First-principles data

compound & symmetry & case & theory & remark & result & expt. \\
\hline
monoclinic Pb3HgBr6 & P21/m & - & r2SCAN+rVV10 & - & calculated spin-orbit-corrected direct band-gap energy 2.07 eV & - \\
orthorhombic Sr3CrAs3 & Cmce & - & r2SCAN+rVV10 & - & mean Bader basin volume V_Bader of Sr 20.9 Å3; mean Bader basin volume V_Bader of Cr 13.3 Å3; mean Bader basin volume V_Bader of As 41.0 Å3 & - \\
orthorhombic Ba2InSbS5 & Cmc21 & holes & HSE06 + SOC & - & peak thermoelectric power factor per relaxation time at 300 K 10 ×10¹⁰ W/(m K² s); peak thermoelectric power factor per relaxation time at 600 K 21 ×10¹⁰ W/(m K² s); peak thermoelectric power factor per relaxation time at 900 K 28 ×10¹⁰ W/(m K² s) & - \\
Mg3Pt2Au & P4/mmm & - & DFT-r2SCAN & - & real permittivity ε′ at 633 nm -16; imaginary part of the dielectric function at 633 nm 15 & - \\
zinc telluride (ZnTe) & - & tellurium divacancy & DFT-HSE06 & v_Te–v_Te can rearrange into a lower defect; v_Te can rearrange into a lower defect & pairing energy for E_F at the VBM (isolated defects minus complex) -1.28 eV; pairing energy for E_F at midgap (isolated defects minus complex) 0.55 eV; pairing energy for E_F at the CBM (isolated defects minus complex) 0.55 eV; pairing energy for neutral pair from neutral constituents (isolated defects minus complex) 0.55 eV & - \\
trigonal RbMgCrBr6(11-20) slab & P312 & film 6.6 angstroms in thickness & HISS & - & magnetization M 0.33 Bohr magnetons per atom & - \\
tetragonal CaLaPd5Sb2 & P4/mmm & - & DFT-r2SCAN & - & cell volume per atom 20.7 Å³/atom & - \\
monoclinic Hg3ZnSeTe3 & Cm & - & DFT-HSE06 & - & calculated smallest valence-to-conduction band gap at the same k-point 0.208 eV & - \\
stannite copper cadmium germanium sulfide & - & - & r2SCAN + SOC & The undoped crystal's own electrons and holes change the coefficient by 10 μV/K or more up to 10¹⁹ per cm³ at 900 K, and the second set's often at heavier doping and lower temperature too. Those values hang on the gap, and on giving electrons and holes the same relaxation time. r2SCAN usually makes a gap too narrow. HSE06 gives these bands a gap of 1.60 eV & S_a (undoped, 600 K) -407 uV/K; S_a (undoped, 900 K) -255 uV/K; Seebeck coefficient along c at zero doping and T = 600 K -444 uV/K; Seebeck coefficient along c at zero doping and T = 900 K -293 uV/K & - \\
Sc2CrNi9 & P4/mmm & - & PBEsol+DMFT & - & maximum dynamically screened moment of a d shell in the paramagnetic state 1.671 Bohr magnetons; maximum instantaneous local moment of a d shell 2.608 Bohr magnetons; quasiparticle mass renormalization 2.305 & - \\
monoclinic AuGeP & C2 & - & DFT-r2SCAN & - & energy above hull (E_hull) 35 meV per atom; cohesive energy E_c 3.71 eV per atom; volumetric mass density 8.32 g/cm^3; SOC-corrected formation energy -0.164 eV per atom & - \\
monoclinic CuP3O9 & Cc & - & DFT-r2SCAN & - & m(Cu) 1.14 Bohr magnetons & - \\
a-Ca0.7Sc0.3O1.15/4H-SiC insulator-semiconductor interface & - & - & dielectric-dependent PBE0 & a learned potential made the glass & calculated band gap of the dielectric 5.260 eV & - \\
tetragonal KRb3Sr4BiAs3 & I4mm & - & DFT-HSE06 & - & volumetric mass density 3.585 g/cm^3; mean distance to the closest neighbouring atom 3.258 Å; lattice parameter a 7.827 Å; cell parameter along the c axis 16.33 Å; average distance between Bi and its 5 nearest neighbours 3.379 Å; average distance between As and its 5 nearest neighbours 3.197 Å & - \\
rhombohedral BaV6S8 & R-3 & - & DFT-r2SCAN & - & N_5d(E_F) of Ba in states/(eV·Ba atom) 0.097; N_3d(E_F) of V in states/(eV·V atom) 1.12; N_3p(E_F) of S in states/(eV·S atom) 0.16 & - \\
monoclinic TlHfSe2F & P21/m & - & r2SCAN+rVV10 & - & average electron effective mass 0.71 m₀ & - \\
tetragonal Zr3NbFe4 & P4/mmm & - & DFT-r2SCAN & - & G 54.7 GPa; Young's modulus of elasticity 146 GPa; Poisson coefficient 0.33; volumetric mass density 7.78 g/cm^3; bulk modulus B 144 GPa; A_U 0.97 & - \\
orthorhombic TiNbNi(010) slab & Ima2 & film 6.1 angstroms in thickness & DFT-r2SCAN & - & mean distance to the closest neighbouring atom 2.464 Å; extent of the slab's atomic coordinates along the surface normal 4.433 Å; minimum interatomic distance 2.368 Å & - \\
NaBeB3O6 & C2221 & - & DFT-PBEsol & - & cell volume per atom 11.1 Å³/atom & NaBeB3O6 (Pna21): volume = 10.85 Å³/atom (293 K, diffraction) \\
monoclinic AgIn8Bi2 & C2/m & - & DFT-r2SCAN & - & bulk modulus B_0 36 GPa & - \\
rhombohedral Rb6OCl4 & R-3c & - & r2SCAN+rVV10 & - & G 10.0 GPa; Young's modulus of elasticity 25.1 GPa; Poisson coefficient 0.25; volumetric mass density 3.16 g/cm^3; bulk modulus B 16.8 GPa; A_U 0.20 & - \\
tetragonal bismuth sesquioxide (Bi2O3) & P-421c & - & DFT-r2SCAN & - & cell volume per atom 17.4 Å³/atom & volume = 16.91 Å³/atom (diffraction) \\
Y8AsP3Se4 & R-3m & - & DFT-r2SCAN & - & minimum Y–P interatomic distance 2.78 Å; minimum Y–As interatomic distance 2.83 Å; minimum Y–Se interatomic distance 2.92 Å & - \\
trigonal Ti6CN & P-31c & neutral vacant N site, relative to the pure elements, supercell of 48 atoms & r2SCAN+rVV10 & doubtful: it includes the strain energy of another functional's geometry & E_f 4.70 eV & - \\